First-principles data

Ag₅BiS₅ (C2/m)
functional: DFT-r2SCAN
remark: metallic, and in good metals electrons carry most of the heat
ratio of bulk to shear moduli (K/G): 2.52
longitudinal wave speed cL: 3.39 km/s
transverse elastic wave velocity vt: 1.73 km/s
average sound velocity: 1.94 km/s
Debye temperature TD: 210 K
minimum phonon thermal conductivity: 0.50 W m⁻¹ K⁻¹

Ti₃SiO₈ (Pm), Vac_Ti× center (site 1 of 3), calculated in a cell of 24 atoms
functional: DFT-HSE06
remark: doubtful
calculated width of the largest electronic gap close to EF: 1.835 eV

LaSnSe (I4/mmm)
functional: r2SCAN+rVV10
La 5d PDOS at EF (states/eV/La atom): 0.57
La 4f PDOS at EF (states/eV/La atom): 0.072
Sn 5s PDOS at EF (states/eV/Sn atom): 0.041
Sn 5p PDOS at EF (states/eV/Sn atom): 0.64
Se 4p PDOS at EF (states/eV/Se atom): 0.061

HfZrMnRu (P4mm)
functional: DFT-r2SCAN
DOS at EF with SOC: 0.74 per eV per atom
cohesive energy including spin-orbit coupling: 5.62 eV/atom

BaBi₂SnS₆ (R3)
functional: r2SCAN + SOC
valence-band spin-splitting energy: 7 meV
VB spin-splitting coefficient α: 0.26 eV Å
conduction-band spin splitting Δc: 610 meV

SrCoP (P2₁3)
functional: DFT-r2SCAN
net magnetization: 0.00 Bohr magnetons per atom

Mg₂Zn₅Se₇ (R3m)
functional: DFT-PBEsol
directionally averaged long-wavelength refractive index: 2.551

Li₅ReO₆ (C2/m), for T = 300 K
functional: DFT-r2SCAN
phonon thermal conductivity along the a axis: 3.8 W m⁻¹ K⁻¹
LTC along the b-axis: 3.6 W m⁻¹ K⁻¹
κL along c: 3.2 W m⁻¹ K⁻¹

InS (Pnnm), Ti on In's site
functional: the study of a defect (r2SCAN, against HSE06's band edges)
E_form (mid-gap Fermi level, growth conditions favoring the defect): 1.76 eV

Sr₃Ga₂GeSi (Imm2)
functional: DFT-HSE06
calculated band gap: 0.00 eV

AgSn₈W₇O₃₂ (P1)
functional: DFT-r2SCAN
remark: the magnetic order is undecided
net magnetization: 0.02 Bohr magnetons per atom

Sc₅ZrRh₆ (Cmmm)
functional: DFT-r2SCAN
Sc 3d PDOS at EF (states/eV/Sc atom): 0.35
Zr 4d PDOS at EF (states/eV/Zr atom): 0.53
Rh 4d PDOS at EF (states/eV/Rh atom): 0.44

Rh₄Pd₂Be₅ (I4mm), (001) surface plane
functional: RPBE
remark: on the Rh side of (001), nearest to Rh
dissociative adsorption barrier of gas-phase N₂ (RPBE): 1.10 eV
DFT-RPBE N₂ dissociation barrier relative to the adsorbed molecule: 1.62 eV
ETS for N₂ dissociation in RPBE: 1.1 eV
final-state energy EFS for N₂ dissociation (adjacent fragments, RPBE): 0.76 eV

RuPt₂ (Cmcm)
functional: DFT-r2SCAN
size of the spin moment per ruthenium atom with spin-orbit interaction included: 0.74 μ_B

YTaN2O (Pmc21)
functional: revPBE0
calculated band gap: 4.39 eV
measured: YTaN2O (alloy, Pnma): band gap 2.1 eV (diffuse reflectance)

Pd₄Pt₃In (C2/m)
functional: DFT-r2SCAN
calculated band gap: 0.00 eV